According to r2SCAN+rVV10, Mn₂Cr₂Te₅ (R3̄m, #166) (remark: the magnetic order is undecided) has a site magnetic moment (max.) of 4.35 Bohr magnetons, a magnetization of 0.00 T, a magnitude of the spin polarisation P at the Fermi energy of 0.0 % and an energy of the lowest non-ferromagnetic order relative to the ferromagnetic state of -8 meV per magnetic atom. In experiments on FeS2 (Pa-3), the volume is 13.24 Å³/atom (diffraction). According to PBEsol, pyrite FeS₂ has a cell volume per atom of 13 Å^3/atom. At the r2SCAN level, Na₄SnO₃ (Cc, #9) shows a high-frequency dielectric constant of 3.49, a lowest optical phonon frequency of 82 cm-1, a frequency of the highest optical mode at the Γ point (LO–TO splitting included) of 611 cm-1 and a frequency of Na vibrating in phase with its periodic images of 207 cm-1. According to r2SCAN, ScCu₂Zn₂Ga (Cmmm, #65) has a highest zone-centre vibrational wavenumber excluding the longitudinal-optical (LO) shift of 308 cm-1, a lowest optical phonon frequency of 43 cm-1 and a frequency of Sc vibrating in phase with its periodic images of 164 cm-1. At the r2SCAN level, LaPtSn (Cmc2₁, #36) shows a magnetic moment of 0.0 Bohr magnetons per atom. At the r2SCAN level, Tl₃BaCl₅ (I4/mmm, #139) shows a theoretical density of 5.64 g/cm3, an E_hull (compound itself excluded from the hull) of 27 meV/atom and an E_coh of 3.38 eV/atom. At the r2SCAN level, PdIrF₆ (R3̄, #148) shows a B0 of 38 GPa. According to HSE06, cubic double perovskite Cs₂BiCuBr₆ has a calculated smallest direct gap of 2.83 eV. Measurements on BaCuSF (P4/nmm) find a band gap of 3.2 eV (optical measurement). At the HSE06+D3(BJ) level, BaCuSF (P4/nmm, #129) shows a calculated bandgap energy of 2.7 eV. At the r2SCAN level, Ca₂BiO₂(AsO₄) (Cmcm, #63) shows an E_f of -2.3 eV/atom. According to r2SCAN, for the best-conducting or the mean polarisation, SrPdSi (P2₁3, #198) has a lowest plasmon energy for the most conductive or the average polarisation of 12.19 eV. At the r2SCAN level, Ru₂CuAl (Pmm2, #25) shows a ν_VRH of 0.349, a speed of sound (longitudinal, polycrystalline) of 5.957 km/s, a transverse acoustic velocity vT in polycrystalline form of 2.868 km/s and a Debye temperature ΘD from the average sound velocity of 405.6 K. At the PBE level, AgTa₂F₁₂ (P1̄, #2) shows a theoretical density of 4.32 g/cm3, an E_hull (compound itself excluded from the hull) of -10 meV/atom and an E_coh of 5.01 eV/atom. At the PBE level, ThTi₂Si₂C (P4/mmm, #123) shows a cell volume per atom of 17 Å^3/atom. At the PBEsol level, A15 V₃Au (Pm3̄n, #223) shows a B0 of 212 GPa. At the r2SCAN level, NaLiCdO₂ (P3m1, #156) shows a magnetic moment of 0.0 Bohr magnetons per atom. According to LDA, rock-salt NaBr has a hole effective mass mh* harmonically averaged over directions of 0.921 m₀. At the r2SCAN+U level, Sr3Fe2O5F2 (I4/mmm) shows a cell volume per atom of 14 Å^3/atom. According to r2SCAN, NaGaTi2O2 (P-6m2) (remark: the magnetic order is undecided) has a site magnetic moment (max.) of 0.42 Bohr magnetons, a magnetization of 0.22 T, a magnitude of the spin polarisation P at the Fermi energy of 39 % and an energy of the lowest non-ferromagnetic order relative to the ferromagnetic state of 1 meV per magnetic atom. At the r2SCAN level, TmMgAg₂Al₂ (C222₁, #20) shows a cell volume per atom of 19 Å^3/atom. At the r2SCAN+U level, Tl₂PaUO₆ (Fm3̄m, #225) shows a theoretical density of 9.79 g/cm3 and an E_hull (compound itself excluded from the hull) of 0 meV/atom. According to r2SCAN, TiRh₉ (P4/m, #83) has an E_f of -0.3 eV/atom. According to r2SCAN, Ca₂TiO₄ (P2₁, #4) has a theoretical density of 2.90 g/cm3 and an E_coh of 6.16 eV/atom. At the PBE level, CeZn₂ (Imma, #74) shows a theoretical density of 7.14 g/cm3, an E_hull (compound itself excluded from the hull) of -20 meV/atom, an E_coh of 2.49 eV/atom and a density of states at the Fermi level of 2.13 per eV per atom. According to PBE+D3, ZnSnN2 (P-4m2) has an elastic stiffness coefficient c44 of 92.98 GPa, a ν_VRH of 0.281, a speed of sound (longitudinal, polycrystalline) of 5.851 km/s, a transverse acoustic velocity vT in polycrystalline form of 3.228 km/s and a Debye temperature ΘD from the average sound velocity of 444.9 K. At the r2SCAN level, Sr3MgAl8 (P4/mmm) shows an E_f of -0.2 eV/atom. At the LDA level, a nanosheet of Sb₂S₃ (R3̄m, #166) (layer count 2) shows a cleavage energy of 0.3 J m⁻². At the r2SCAN+rVV10 level, TmAg₂AsS₄ (C2, #5) shows a theoretical density of 5.89 g/cm3. At the r2SCAN level, La₂NiCuSn₂ (P6̄m2, #187) shows an E_f of -0.6 eV/atom. At the LDA level, a Sb_Te center (site 2 of 4) in MoTe₂ (P2₁/m, #11) (12.5% Sb doping) shows a density of electronic states g(E) within roughly 0.4 eV on either side of the Fermi level of 0.381 states/eV per atom. At the r2SCAN level, RuCo3 (Pm-3m) shows a density of electronic states g(E) within roughly 0.2 eV on either side of the Fermi level of 0.815 states/eV per atom, an avg. Fermi velocity vF of 3.935 10⁵ m/s, a spin polarisation near the Fermi level of -37.36 % and a largest atomic spin magnetic moment of 1.934 Bohr magnetons. Experimentally, W (Im-3m) has a volume of 15.85 Å³/atom (298 K, diffraction). According to PBEsol, W has a cell volume per atom of 16 Å^3/atom.